{"formula": "Cd2Hg2SSe2Te", "sg": "Amm2", "xc": "DFT-PBEsol", "volume per atom [A^3/atom]": 29.0}
{"formula": "TiS2 (titanium disulfide)", "sg": "#160", "xc": "r²SCAN+rVV10", "volume per atom [A^3/atom]": 19.4, "lab value": "TiS2 (C2/m): volume 39.12 Å³/atom (diffraction)"}